trigonal InPd2Au (space group P3m1); PBEsol; c13: 129.0 GPa; c33: 243.6 GPa; c44: 42.37 GPa; direction-averaged ωp: 5.482 eV; ħω_p,ab: 5.563 eV; unscreened plasma frequency along c: 5.316 eV
tetragonal ordered Ge0.125Si0.875 (space group P-4m2); PBEsol; c13: 60.07 GPa; c33: 151.2 GPa; c44: 72.84 GPa; Poisson's ratio from the Hill-averaged bulk and shear moduli: 0.227; empirically estimated Vickers hardness: 9.143 GPa; longitudinal sound velocity vl (polycrystalline): 7.903 km/s
wurtzite BP (space group P6_3mc); PBEsol; c13: 28.21 GPa; c33: 464.6 GPa; c44: 133.7 GPa; Poisson's ratio from the Hill-averaged bulk and shear moduli: 0.135; empirically estimated Vickers hardness: 24.72 GPa; longitudinal sound velocity vl (polycrystalline): 11.37 km/s; vs lab value: BP (F-43m): Poisson's ratio = 0.15 (polycrystal, derived from nanoindentation modulus and X-ray bulk modulus); BP (cubic, F-43m): Knoop hardness = 3200 kgf/mm², or 31.38 GPa (298 K)
Ru3Ni (space group P-6m2); PBEsol; c13: 171.7 GPa; c33: 560.1 GPa; c44: 128.7 GPa; Poisson's ratio from the Hill-averaged bulk and shear moduli: 0.276; longitudinal sound velocity vl (polycrystalline): 6.654 km/s; isotropic aggregate VS: 3.699 km/s